{"formula": "LiSrAlF6 (LiCaAlF6 type, P-31c, Z = 2)", "source": "measured", "unit-cell volume": "228.5 Å³, or 12.70 Å³ per atom"}
{"formula": "VTeO4 (P21/c, 24 atoms per cell, diffraction)", "source": "measured", "unit-cell volume": "321.9 Å³, or 13.41 Å³ per atom"}
{"formula": "Cu2FeSnS4 (tetragonal zincblende superstructure, I-42m, 16 atoms per cell)", "source": "measured", "unit-cell volume": "319.7 Å³, or 19.98 Å³ per atom"}
{"formula": "Dy2CuB8O16 (P21/c, 54 atoms per cell, diffraction)", "source": "measured", "unit-cell volume": "533.2 Å³, or 9.87 Å³ per atom"}